When silver aluminum sulfide (AgAlS<sub>2</sub>) in No. 160 is calculated with DFT-HSE06, the volume is 18.5 Å³ per atom. When AgAlS2 (P3m1) is measured, the volume is 18.14 Å³/atom (diffraction).

We ran r2SCAN+rVV10 on Tl<sub>3</sub>Ca<sub>2</sub>PaSe<sub>6</sub> in No. 12 and found that its distance to the next valence band is 0.72 eV.

We ran r2SCAN+rVV10 on PbB<sub>2</sub>Br<sub>8</sub> in No. 15 and found that its field gradient Vzz (Pb) is 9.37 ×10²¹ V/m², its field gradient's asymmetry (Pb) is 0.79, its field gradient Vzz (B) is -0.63 ×10²¹ V/m², its field gradient's asymmetry (B) is 0.54, its quadrupole coupling size (B) is 0.618 MHz and its highest NQR line (B) is 0.323 MHz.

We ran DFT-r2SCAN on ScZr<sub>2</sub>AlN in No. 123 and found that its nearest neighbours (Sc–N) is 2.18 Å, its nearest neighbours (Zr–N) is 2.23 Å and its nearest neighbours (Zr–Al) is 3.12 Å.

When Na<sub>2</sub>GeBr<sub>4</sub> in No. 55 is calculated with r2SCAN+rVV10, the nearest neighbours (Ge–Br) is 2.79 Å and the nearest neighbours (Na–Br) is 2.94 Å.

When AgV<sub>3</sub>O<sub>8</sub> in No. 164 is calculated with r2SCAN + spin-orbit coupling, the valence spin splitting is 0.00 meV, the valence spin splitting coefficient α is 0.00 eV Å, the conduction spin splitting is 0.00 meV and the conduction spin splitting coefficient α is 0.00 eV Å.

When Fe3Ir in Fm-3m is calculated with DFT-r2SCAN, the states at Fermi level with spin-orbit coupling is 0.31 per eV per atom and the cohesive energy with spin-orbit coupling is 5.21 eV/atom.

We ran TM on YGe3 in I4/mmm (on the lattice of YSi3) (remark: doubtful) and found that its density of states within about 0.4 eV of the Fermi level is 0.393 states/eV per atom.

When LaBN<sub>2</sub> in No. 2 is calculated with DFT-r2SCAN, the density is 5.78 g/cm³, the energy above competing phases is -12 meV/atom and the cohesive energy is 6.49 eV/atom.

We ran DFT-r2SCAN on ZnAl2ZrN4 in Pm (remark: doubtful) and found that its hole mass (harmonic mean over directions) is 4.671 m_e.

When Tl<sub>3</sub>Cu<sub>2</sub>CdF<sub>9</sub> in No. 164 is calculated with DFT-r2SCAN, the sizes of spin moments (with spin-orbit coupling, Cu) is 0.77 μB and the net spin moment (with spin-orbit coupling) is 1.99 μB per formula unit.

When Cu<sub>2</sub>In<sub>2</sub>TeS<sub>3</sub> in No. 5 is calculated with a search for surface states (r2SCAN) (remark: may differ on a face or cut of like energy; a narrow gap among heavy atoms, without spin-orbit coupling), the computed semilocal surface band gap is 0.34 eV.

When P63/mmc AlTi4N3(0001) on C2/c LaNbO4(22-1) is calculated with r2SCAN+rVV10 (remark: this method failed a lab check: work of separation), the work of separation is 2.50 J/m².

When Hf<sub>2</sub>ZrO<sub>6</sub> in No. 87 is calculated with r2SCAN0, the net magnetic moment is 0.00 μB per atom.

When RbUO<sub>2</sub>(AsO<sub>4</sub>) in No. 15 is calculated with DFT-r2SCAN, the energy above hull is 0.0 meV/atom, the cohesive energy is 5.33 eV/atom, the density is 4.83 g/cm³ and the formation energy with spin-orbit coupling is -2.439 eV/atom.

When PdV<sub>2</sub>S<sub>5</sub> in No. 12 is calculated with DFT-r2SCAN, the log moment slope with log volume is 3.34 and the hydrostatic bulk modulus is 47.0 GPa.

We ran DFT-r2SCAN on TiNi<sub>12</sub>Ge<sub>3</sub> in No. 123 and found that its permittivity at 633 nm (ε1) is -13 and its permittivity at 633 nm (ε2) is 30.

When Na<sub>4</sub>Au<sub>2</sub>PSb in No. 38 is calculated with HSE12s (remark: doubtful), the mean electron effective mass is 0.20 electron masses.

When ZnAl4P4S in R3m is calculated with rev-vdW-DF2, the mean electron effective mass is 0.36 electron masses.

When Ca<sub>3</sub>ZnO<sub>4</sub> in No. 31 is calculated with DFT-r2SCAN (remark: signs depend on the cell's orientation), the piezoelectric stress coefficient (e15) is 0.07 C/m², the piezoelectric stress coefficient (e24) is 0.06 C/m², the piezoelectric stress coefficient (e31) is 0.13 C/m², the piezoelectric stress coefficient (e32) is 0.10 C/m² and the piezoelectric stress coefficient (e33) is -1.72 C/m².

When a F substitutional on N (F<sub>N</sub>) (site 4 of 4) in Mo<sub>7</sub>RuN<sub>8</sub> in No. 156 (1 in 16) is calculated with DFT-PBEsol, the substitution energy is 0.89 eV.

When Mg2STe in R3m (+3% biaxial strain in the (0001) plane) is calculated with LAK, the computed band gap is 2.31 eV.

When Li<sub>2</sub>PbGeSe<sub>4</sub> in No. 121 is calculated with DFT-r2SCAN, the nearest neighbours (Ge–Se) is 2.36 Å, the nearest neighbours (Li–Se) is 2.57 Å and the nearest neighbours (Pb–Se) is 3.21 Å.

We ran PET-OMat-S (machine-learned potential) on Y2O2Se in P-3m1 (+3.6% biaxial strain in the (0001) plane, other dimensions held) and found that its energy relative to the unstrained cell is 32.24 meV/atom and its mean in-plane stress, positive in tension is 7.453 GPa.